Crystal & Space group & Case & experiment & Functional & Mean atomic volume [Å3/atom] \\
\hline
Nb₁₂AuSn₃ & Pmmm & - & - & DFT (r2SCAN) & 18.4 \\
Mo3S2SeTe3 & Cm & at 6 GPa & - & rVV10 & 20.8 \\
Mg₄AlGa₃As₄O₄ & P1 & - & - & optPBE-vdW & 17.4 \\
Zr₃TiS₈ & P-43m & - & - & DFT (LDA) & 19.2 \\
V₃Ir & Fm-3m & - & V3Ir (Pm-3n): volume = 13.70 Å³/atom (diffraction) & DFT (r2SCAN) & 13.3 \\
BiMn₄Se₈ & R-3m & - & - & r²SCAN+rVV10 & 24.1 \\
Cs₂PuCl₆ & P-3m1 & - & volume = 32.26 Å³/atom (diffraction) & DFT-PBEsol & 31.5 \\
In3Ga2AlAs6 & Pmm2 & - & - & r²SCAN+D3(BJ)-ATM & 25.2 \\
CsTl₂HCl₄ & Fmm2 & - & - & r²SCAN+rVV10 & 29.3 \\
K₂NaLaF₆ & I4/m & -0.75% isotropic strain within the (001) plane & - & hybrid DFT (HSE06) & 18.0 \\
double perovskite NiMnIn₂O₆ & - & - & - & r²SCAN+U & 10.4 \\
SiGe & P-3m1 & +1.5% isotropic strain within the (0001) plane & - & Tersoff (force field) & 21.8 \\
CsPdScCl₆ & P312 & - & - & r²SCAN+rVV10 & 31.3 \\
Y4CPSe2 & P2/m & - & - & DFT (r2SCAN) & 21.9 \\
Y₂CoAlO₆ & P2₁/c & - & - & r²SCAN+U & 10.2 \\
RbMgCuTe₂ & I-4m2 & - & - & DFT (r2SCAN) & 30.1 \\
CaPdIn₅ & P4/mmm & - & - & DFT-PBEsol & 23.2 \\
Mn3PtN & P-4m2 & - & Mn3PtN (Pm-3m): volume = 12.53 Å³/atom (diffraction) & DFT (LDA) & 10.6 \\
Na₃Ag₂AuF₆ & C2/m & - & - & HISS+SOC & 15.8 \\
V₈Ga & I4/mmm & - & - & DFT (r2SCAN) & 13.6 \\
YbSc₂S₄ & Pnma & - & - & hybrid DFT (HSE06) & 20.8 \\
Cs₂PdH₂ & I4/mmm & - & - & r²SCAN+rVV10 & 25.8 \\
HfCu₄Ag & F-43m & - & - & DFT (r2SCAN) & 13.7 \\
Ni3GeTe4 & I-42m & - & - & DFT-PBEsol & 23.8 \\
LaPtGe₂Si & I4mm & - & - & rev-vdW-DF2 & 20.2 \\
Ru₃Ni₂Cu & P4mm & - & - & DFT-PBEsol & 12.2 \\
NbIBr₂Cl & C2/m & - & - & r²SCAN+rVV10 & 30.0 \\
TaFeSi & P2₁/m & - & - & DFT (r2SCAN) & 13.6 \\
Ti₅Nb & Cmmm & - & - & DFT (r2SCAN) & 17.7 \\
Ba5AlI5 & C2/m & - & - & r²SCAN+rVV10 & 47.5 \\
WCo₃ & P4/mmm & - & WCo3 (P63/mmc): volume = 11.69 Å³/atom (diffraction) & DFT-PBEsol & 11.7 \\
Sr₂YTcO₆ & P2₁/c & - & - & DFT (r2SCAN) & 13.8 \\